Calculated properties

Sn2PbSi (C2), on the lattice of Sn2GeSi | HISS (remark: doubtful) | calculated smallest direct gap: 0.621 eV
lithium nitride (Pm-3m, no. 221), [001] axis strained uniaxially by -2% | DD-r2SCANH | calculated smallest direct gap: 3.174 eV
BaSbAsO$_6$(11-20) (P312, no. 149), film thickness 10.3 Å | PBEsol | calculated smallest direct gap: 2.533 eV
InAl2N3 (P3m1), -3% uniaxial strain along [0001] | HSE06 | calculated smallest direct gap: 2.571 eV
In$_4$AlAs$_4$Sb (R3m, no. 160), keeping the In$_4$AlP$_4$Sb lattice | HSE06 | calculated smallest direct gap: 0.275 eV
BaCuPSe$_4$ (I-4, no. 82), keeping the BaCuPS$_4$ lattice | HSE06 | calculated smallest direct gap: 2.361 eV
YSH (P-6m2) | DD-r2SCANH | calculated smallest direct gap: 3.400 eV
YSc$_2$N$_3$(1 0 0) (Cmcm, no. 63), film thickness 5.7 Å | HSE06 | calculated smallest direct gap: 2.198 eV
Föppl-structure lithium peroxide, [0001], [11-20] shear strain component = +1.5% | MVS | calculated smallest direct gap: 2.819 eV [lab value: unstrained LiO (P63/mmc): optical gap 3.0 eV (powder, 295 K, UV/Vis diffuse reflectance)]
MgZnO$_2$ (Pmmn, no. 59) | HSE06 | calculated smallest direct gap: 4.745 eV [lab value: MgZnO2 (alloy, P63mc): band gap 4.5 eV (film)]
RbKCa2Sb2 (P4mm) | TPSSh | calculated smallest direct gap: 2.264 eV
AsOF (Cc, no. 9), +3% biaxial strain in (100), no Poisson relaxation | DD-r2SCANH | calculated smallest direct gap: 7.632 eV
PbCdF4 (P4/mmm), at 5 GPa | HSE06 | calculated smallest direct gap: 5.260 eV | harmonic average of the effective mass of holes over crystal directions: 2.196 m0
CaSn4Se5 (R-3m) | HSE06 | calculated smallest direct gap: 0.220 eV
BrI (Cmcm, no. 63), -2% equibiaxial strain in (001) | revPBE0 | calculated smallest direct gap: 3.202 eV
As$_3$SbSe$_2$Te$_4$ (R3m, no. 160) | GW (G0W0@HSE06) (remark: doubtful) | calculated smallest direct gap: 0.399 eV